r2SCAN with spin–orbit coupling gives mobile holes (h⁺) in Ca2NF in Fd-3m, #227 (remark: The holes are so heavy that they may hop rather than move in bands, which the calculation assumes) a Seebeck coefficient at 600 K (doping 1e+18 per cm³) of 908 μV/K, a Seebeck coefficient at 600 K (doping 1e+19 per cm³) of 710 μV/K, a Seebeck coefficient at 600 K (doping 1e+20 per cm³) of 512 μV/K and a Seebeck coefficient at 600 K (doping 1e+21 per cm³) of 313 μV/K.
PET-MAD-S 1.6 (machine-learned potential) gives Na2HfF6 in P-31m a shear modulus (Hill average) of 25.15 GPa, a Young's modulus (Hill average) of 64.41 GPa, an elastic constant C11 of 70.53 GPa, an elastic constant C12 of 29.67 GPa, an elastic constant C13 of 41.29 GPa and an elastic constant C33 of 78.71 GPa.
r2SCAN+U predicts that K2BiNi2V3O12 in I41/acd has an energy of formation of -2.06 eV per atom.
r²SCAN gives Ca2Ag2Ga3 in C2/m, #12 a field gradient Vzz (Ca) of -0.80 ×10²¹ V/m², a field gradient's asymmetry (Ca) of 0.46, a quadrupole coupling size (Ca) of 0.786 MHz, a highest NQR line (Ca) of 0.165 MHz, a field gradient Vzz (Ag) of 5.50 ×10²¹ V/m² and a field gradient's asymmetry (Ag) of 0.75.
r²SCAN gives Ta3O6N in Cm, #8 a mean electron mass of 0.90 electron masses.
vdW-DF2 predicts that 1:2 ordered perovskite Ba3MgTa2O9 has an energy of formation of -3.38 eV per atom.
r²SCAN gives MgFeRh2 in Fm-3m, #225 an absorption of a small sphere in water (400 to 700 nm) of 11 μm²/μm³ and an absorption of a small sphere in water (700 to 1350 nm) of 3.6 μm²/μm³.
r²SCAN predicts that the (100) face of alpha-CdP2 (Cd-terminated, with P beneath) has a surface energy of 0.49 J/m².
r2SCAN with HSE06 band edges gives largely disordered BaTa on an Al2O3 substrate, with 2 interfacial O atoms per nm² (remark: a learned potential made the glass; doubtful) a hole barrier of 5.259 eV.
r2SCAN with spin–orbit coupling predicts that BiIrSe in P213 has a valence spin splitting of 350 meV and a conduction spin splitting of 34 meV.
r²SCAN gives RhTi3Te6 in R-3, #148 a colour CIELAB (L*) of 71, a colour CIELAB (a*) of 3, a colour CIELAB (b*) of 2 and a colour CIELAB (C*) of 3.
HSE06 predicts that C16H20N8O8Zn in P-1, #2 has a calculated band gap of 3.91 eV.
r²SCAN gives ScHf4N5 in I4/m, #87 a rms displacement along one axis at 0 K (Sc) of 0.038 Å, a rms displacement along one axis at 0 K (Hf) of 0.027 Å and a rms displacement along one axis at 0 K (N) of 0.050 Å.
HSE12s predicts that ordered In0.5Al0.5P0.5Sb0.5 in Pmm2, #25 has a calculated band gap of 0.93 eV.
r²SCAN predicts that InPS4 in I-4, #82 has an isochoric specific heat at 298 K of 0.468 J/(g K).
HSE06 predicts that CsHS in R3m has a lattice constant a of 5.499 Å, a lattice constant c of 11.01 Å, a density of 2.867 g/cm³ and a mean distance to the nearest neighbour of 1.966 Å.
r²SCAN gives Zr13Ru2 in P-1, #2 a nearest neighbours (Zr–Ru) of 2.63 Å and a nearest neighbours (Zr–Zr) of 2.95 Å.
r²SCAN gives Sc3Ni6In2 in Im-3m, #229 a plasma frequency of 2.15 eV, a rms Fermi velocity of 2.19 ×10⁵ m/s and a resistivity times mean free path of 25.4 ×10⁻¹⁶ Ω m².
LDA predicts that Sb2Se2Te in R-3m has a lowest optical phonon at the zone centre (negative if imaginary) of 59.97 cm⁻¹.
r2SCAN with spin–orbit coupling predicts that Al2GeTe in I-42d, #122 has a undoped conductivity over relaxation time (a, 600 K) of 5.3e-05 ×10¹⁸ per Ω m s, a undoped conductivity over relaxation time (a, 900 K) of 0.0057 ×10¹⁸ per Ω m s, a undoped conductivity over relaxation time (c, 600 K) of 3.6e-05 ×10¹⁸ per Ω m s and a undoped conductivity over relaxation time (c, 900 K) of 0.0038 ×10¹⁸ per Ω m s.
MN15 gives CdSn4Se5 in I4 a calculated widest gap near the Fermi level of 1.500 eV and a calculated gap between filled and empty levels of 1.500 eV.
r2SCAN+rVV10 gives I4/mcm Ta2B(101) on R-3m Bi2Te2Se(0001) a shortest distance across of 2.68 Å.
r2SCAN+rVV10 predicts that Tm(NO3)3 in P21/c has an electrons per atom (filled shells, Tm 5d) of 1.2, a band centre from the valence band top (filled shells, Tm 5d) of -4.37 eV, an electrons per atom (filled shells, N 2p) of 1.8, a band centre from the valence band top (filled shells, N 2p) of -7.58 eV, an electrons per atom (filled shells, O 2p) of 4.4 and a band centre from the valence band top (filled shells, O 2p) of -3.04 eV.
MACE-MPA-0 (a learned potential that was trained on PBE), at its own relaxed structure and not DFT's gives Ti2Ga in P63/mmc an energy of formation of -0.42 eV per atom. When it is measured, the formation enthalpy is -117 kJ/mol, or -0.404 eV per atom (by high-temperature direct synthesis calorimetry).
r2SCAN with spin–orbit coupling gives Sr6Se5 in C2/m, #12 (remark: The undoped crystal's own electrons and holes change the coefficient by 10 μV/K or more up to 10¹⁸ per cm³ at 300 K, up to 10²⁰ at 600 K and up to 10²⁰ at 900 K, and the second set's often at heavier doping and lower temperature too. Those values, of which some even have their sign reversed, hang on the gap, and on giving electrons and holes the same relaxation time. r2SCAN usually makes a gap too narrow. HSE06 gives these bands a gap of 0.71 eV) a undoped Seebeck coefficient (third, 300 K) of -648 μV/K, a undoped Seebeck coefficient (third, 600 K) of -352 μV/K and a undoped Seebeck coefficient (third, 900 K) of -261 μV/K.
r²SCAN gives YPt3Ga2 in P63/mmc a shear modulus of 60.1 GPa, a Young's modulus of 160 GPa, a Poisson ratio of 0.33, a density of 13.1 g/cm³, a hydrostatic bulk modulus of 150 GPa and a universal anisotropy index of 0.11.
r2SCAN+rVV10 gives SiO2(01-11) [P3_221]/In2O3(100) [Ia-3] a shortest distance across of 1.58 Å.
r2SCAN+rVV10 predicts that AgCuIn2Se4 in I-42m, #121 (remark: without LO-TO splitting) has a top optical phonon of 215 cm⁻¹.
r²SCAN gives the (112) face of LaLu3Pa4O16 in P-4m2, #115 a surface energy of 0.88 J/m².
r2SCAN+rVV10 gives SiO2(100) [P4_12_12]/In4Se3(010) [Pnnm] a shortest distance across of 2.04 Å.
r²SCAN predicts that BaInGa2 in Pnma, #62 has a colour CIELAB (L*) of 80, a colour CIELAB (a*) of 0.00, a colour CIELAB (b*) of 2 and a colour CIELAB (C*) of 2.
r²SCAN gives BaPt2SnSb in P2_1/m, #11 an electrons per atom (filled shells, Sn 5p) of 2.9, a band centre from the Fermi level (filled shells, Sn 5p) of -3.14 eV, an electrons per atom (filled shells, Sb 5s) of 1.7, a band centre from the Fermi level (filled shells, Sb 5s) of -9.87 eV, an electrons per atom (filled shells, Sb 5p) of 3.6 and a band centre from the Fermi level (filled shells, Sb 5p) of -3.67 eV.